[r²SCAN] Zr2Co3Cu (space group #194): N(E_F) = 1.01 per eV per atom
[r²SCAN] Y8PtIn2 (space group C2/m): elastic tensor component C46 = 7.1 GPa
[r²SCAN] Mn2SiO5 (space group #15), (001) surface plane, another cut: surface energy per unit area = 1.9 J m⁻²
[HSE06 with spin–orbit coupling] Ag6GeO4(SO4) (space group #141): conductivity-to-relaxation-time ratio (undoped, a direction, 600 K) = 0.0020 ×10¹⁸ per Ω m s, conductivity-to-relaxation-time ratio (undoped, a direction, 900 K) = 0.044 ×10¹⁸ per Ω m s, intrinsic c-axis conductivity normalised by the relaxation time τ at 600 K = 0.0023 ×10¹⁸ per Ω m s, intrinsic c-axis conductivity normalised by the relaxation time τ at 900 K = 0.053 ×10¹⁸ per Ω m s
[HSE] La2Y2GePTe2 (space group #65), 1 + 1 superlattice: calculated E_g = 0.0 eV
[Boltzmann equation in r2SCAN+rVV10] NaBiTe2 (space group #166): relative coherence contribution to the lattice thermal conductivity at 300 K (BTE, r2SCAN) = 8.00 %, κ_L anisotropy (max/min) at 300 K from the r²SCAN phonon BTE = 1.70, lattice thermal conductivity along the least conductive direction at 300 K (BTE, r2SCAN) = 0.95 W/(m K), average relative linewidth ⟨Γ/ω⟩ at 300 K from the r2SCAN phonon Boltzmann equation = 4.00 %, isotropic average of the lattice thermal conductivity tensor at 300 K (Boltzmann transport, r2SCAN meta-GGA) = 1.39 W/(m K); vs experimental value: NaBiTe2 (alloy, Fm-3m): thermal conductivity 0.64 W/(m K) (300 K)
[HSE06 with spin–orbit coupling] AgIn5Te8 (space group #111): S (undoped, 600 K) = -510 μV/K, S (undoped, 900 K) = -378 μV/K
[r²SCAN] TaCrRh6 (space group #123): 5d-projected local density of states at the Fermi level per eV per tantalum atom = 0.34, 3d-projected local density of states at the Fermi level per eV per chromium atom = 1.14, 4d-projected local density of states at the Fermi level per eV per rhodium atom = 0.65
[r2SCAN+U+rVV10] Mn(H2PO4)2·4H2O (space group #2) (remark: without LO-TO splitting): top zone-centre optical mode = 3767 cm^-1
[r2SCAN+rVV10] Bi3AsTe3 (space group P21/m), (101) surface, ending in Bi over AsTe3: half the trace of the surface stress tensor (tensile positive) = 0.3 N/m
[r2SCAN+rVV10 with HSE06 band edges] R-3m PdCoO2(0001) on Pnma Sn2S3(001) (remark: this method failed a lab check: a barrier's change between two metals on one substrate): electron Schottky barrier = 0.53 eV, hole Schottky barrier = 0.69 eV
[r²SCAN] NdCrOS2 (space group C2/m): elastic tensor component C11 = 186 GPa, elastic tensor component C12 = 74.2 GPa, elastic tensor component C13 = 69.8 GPa, elastic tensor component C22 = 203 GPa, elastic tensor component C23 = 75.5 GPa, elastic tensor component C33 = 217 GPa